Calculated properties

r2SCAN+rVV10 gives monoclinic NbWSeS3 (Pm) an exfoliation energy of 24.72 meV/Å^2. r²SCAN predicts that hexagonal SmAuGe (P63mc) has a mean atomic volume of 21.9 Å3/atom. r²SCAN predicts that coloradoite (mercury(II) telluride) has a net magnetization of 0.00 Bohr magnetons per atom. HSE06 gives triclinic LiBaHg2F8 (P-1) a calculated E_gap of 0.00 eV. r2SCAN+rVV10 gives BiPdCl6 (C2/m) an energy above the convex hull of 106 meV per atom, a crystal binding energy relative to isolated atoms of 2.70 eV per atom, a mass density of 3.75 g/cm3 and a ΔHf (incl. SOC) of -0.787 eV per atom. r²SCAN gives rhombohedral La2Au2Zn15 (R-3m) an E_form of -0.34 eV per atom. HSE06 gives a neutral I vacancy (V_I) in rhombohedral CsICl6 (R-3m) (32-atom cell, μi = μi(pure element)) (remark: doubtful: it includes the strain energy of another functional's geometry) an E_form of 5.32 eV. HSE06+D3 gives triclinic C6H12Se2 (P-1) a calculated min. direct gap of 2.922 eV. r2SCAN with the coupling to phonons gives hexagonal Y2InZrN2 (P63/mmc) (spin-orbit: if heavy) a r2SCAN electronic specific heat coefficient γ, including any spin-orbit correction of 4.59 mJ/(mol K²). r²SCAN predicts that orthorhombic Mg3Ir2P2 (Cmcm) has a ratio of absorption cross-section to particle volume for a small sphere suspended in water at wavelengths of 400 to 700 nm of 17 μm²/μm³ and a ratio of absorption cross-section to particle volume for a small sphere suspended in water at wavelengths of 700 to 1350 nm of 6.0 μm²/μm³. r²SCAN predicts that rhombohedral LiCa2MgN2 (R3m) (spin-orbit: if heavy) has a line resistivity at 8 nm linewidth and 300 K (square cross-section, r2SCAN with any spin-orbit coupling correction) of 28.3 micro-ohm cm and an electron–phonon resistivity ρe-ph at room temperature times mass density of 25.8 μΩ cm g/cm³. PBEsol+SOC gives tetragonal Ba2PrRuO6 (P4/mmm) (+4.5% uniaxial deformation along [100]) (remark: doubtful: the run may have ended in a false, metastable or unconverged electronic or spin state) a N(E) within ~0.2 eV of EF of 0.872 states/eV per atom, a largest on-site spin moment of 0.966 μ_B and a maximum on-site orbital magnetic moment (absolute value) of 0.021 μ_B. Measurements on unstrained Ba2PrRuO6 (P21/c) find an ordered moment of 2.2 μB (powder, for Pr, 7 K, neutron diffraction). r2SCAN with spin–orbit coupling gives tetragonal Zr2CrNiIr2Al2 (P-4m2) a Ni orbital moment for magnetization along the a axis of 0.029 μ_B. r²SCAN predicts that alpha-potassium tetrahydroaluminate has an absolute value of eQV_zz/h at the aluminum nucleus of 1.34 MHz and an Al NQR frequency ν_NQR (highest line) of 0.387 MHz. DD-RSH-CAM gives interstitial Ar (Ar_i) in o-hafnium(IV) oxide (Pca21) (remark: further charges may be stable) a (0/-2) level relative to the valence band maximum of 5.77 eV and a (0/-2) level's depth below the conduction band minimum of 1.42 eV. r2SCAN with HSE06 band edges predicts that Sb on the Ge site (Sb_Ge) in tetragonal germanium disulphide (I-42d) has a zero-phonon line for electron capture in charge state +1 of 1.97 eV, a relaxation energy for electron capture in charge state +1 of 0.76 eV, a ⟨ħω⟩ (e⁻ capture, initial q = +1) of 38 meV, a classical CC-diagram barrier to nonradiative electron trapping by a defect of charge +1 of 0.48 eV, a vertical emission energy for radiative electron capture by the +1 state of 1.21 eV and a FWHM at room temperature of the luminescence from electron capture by a centre of charge +1 of 0.51 eV. PET-OMAD-S (machine-learned potential) predicts that TaNbAsN (Pc) has a GH of 69.99 GPa, a modulus of elasticity (Hill average) of 180.0 GPa, a Poisson's ratio (Hill) of 0.286, a longitudinal sound speed in the polycrystalline material of 4.968 km/s, a S-wave velocity of the polycrystalline material of 2.720 km/s and an elastic-constant Debye temperature TD of 358.9 K. BEEF-vdW gives cubic ordered Mg0.5Zn0.5Zr3O (Fm-3m) (remark: doubtful: the cell and its end members may not have kept one structure) an energy of mixing ΔE_mix (reference states: MgZr3O and ZnZr3O, both in space group Pm-3m) of 5.812 meV per atom. r2SCAN+U predicts that grattarolaite (Fe3O3(PO4)) has an rms thermal displacement of Fe atoms parallel to c at 298 K of 0.069 angstrom, a square root of the mean-square displacement (MSD) of Fe along an axis normal to c at 298 K of 0.075 angstrom, an rms thermal displacement of P atoms parallel to c at 298 K of 0.058 angstrom, a square root of the mean-square displacement (MSD) of P along an axis normal to c at 298 K of 0.082 angstrom, an rms thermal displacement of O atoms parallel to c at 298 K of 0.095 angstrom and a square root of the mean-square displacement (MSD) of O along an axis normal to c at 298 K of 0.105 angstrom. PET-OMAD-S (machine-learned potential) gives orthorhombic InAlBAs3 (Pmn21) (remark: without LO-TO splitting) a maximum zone-center phonon frequency (no LO-TO splitting) of 586 cm^-1. r2SCAN with spin–orbit coupling predicts that p-type transport in orthorhombic YAsS (Pnma) (remark: The undoped crystal's own electrons and holes change the coefficient by 10 μV/K or more up to 10¹⁹ per cm³ at 300 K, up to 10¹⁹ at 600 K and up to 10²⁰ at 900 K, and the second set's often at heavier doping and lower temperature too. Those values, of which some even have their sign reversed, hang on the gap, and on giving electrons and holes the same relaxation time. r2SCAN usually makes a gap too narrow) has a highest power factor normalised by the relaxation time at 600 K of 61 ×10¹⁰ W/(m K² s) and a highest power factor normalised by the relaxation time at 900 K of 85 ×10¹⁰ W/(m K² s). r2SCAN with HSE06 band edges predicts that La on the Sr site (La_Sr) in hexagonal Sr3GaN3 (P63/m) (growth conditions giving the lowest defect formation energy) has a ΔHf (EF = E_VBM + Eg/2) of -0.69 eV. PET-OMat-S (machine-learned potential) predicts that tetragonal BaAg2Si2 (I4/mmm) ((110)-plane biaxial strain: -1%) has a lowest zone-center optical phonon frequency (negative if imaginary) of 68.14 cm^-1. PBEsol, for the best-conducting or the mean polarisation gives rhombohedral LiMg4Pd4GeSb3 (R3m) (wavelength: 633, thickness: 10) a lowest plasmon excitation energy (polarization-averaged or polarized along the best-conducting direction) of 1.90 eV. r²SCAN gives tetragonal ordered NaBr0.75I0.25 (I-42m) an average electron effective mass of 0.40 m_0. r²SCAN gives tetragonal Y4AuZn3 (P4/mmm) a product of resistivity and electron mean free path along the least favourable axis of 19.6 ×10⁻¹⁶ Ω m². r²SCAN gives monoclinic Ba3As2P4O16 (C2/c) a hole effective mass at 16° from the a axis of 7.3 m_0, a hole effective mass along the b axis of 28 m_0 and a hole effective mass at 16° from the normal to the ab plane of 32 m_0. r2SCAN+rVV10 predicts that triclinic Tl2AsHS4 (P1) has an n-type DOS effective mass of 1.8 m_0, an effective density of states in the conduction band at room temperature of 5.9e+19 cm⁻³, an energy separation to the next conduction band of 0.47 eV, a hole effective mass mh* of 0.81 m_0, a hole DOS mass mdh of 1.3 m_0 and a 300 K effective density of valence-band states NV of 3.7e+19 cm⁻³. HSEsol gives monoclinic ordered Al2S2Te0.5Se0.5 (Cm) ((100) plane strained biaxially by -4.5%, remaining dimensions unchanged) a calculated min. direct gap of 1.602 eV. HSE06 gives monoclinic sulfuryl azide fluoride (Cc) a calculated minimum vertical gap between the valence and conduction bands of 6.14 eV and a calculated band gap in the presence of spin-orbit coupling of 6.07 eV. r²SCAN predicts that NiAs-type magnesium selenide has a cell parameter a of 3.841 angstrom, a c of 6.404 angstrom, a mass density of 4.192 g/cm3, a mean distance to the closest neighbouring atom of 2.735 angstrom, a min. Mg–1NN distance of 2.735 angstrom and a distance from Mg to its farthest first-shell neighbor of 2.735 angstrom. Experimentally, MgSe (phase not stated) has a density of 4.21 g/cm³. vdW-DF3-opt2 predicts that orthorhombic molybdenum monoboride ((100)-plane biaxial strain: +3.6%) has a N(E) within ~0.2 eV of EF of 0.491 states/eV per atom, an average vF of 5.531 10⁵ m/s, a strain energy of 46.47 meV per atom and an average in-plane normal stress (+ tensile, − compressive) of 19.32 GPa.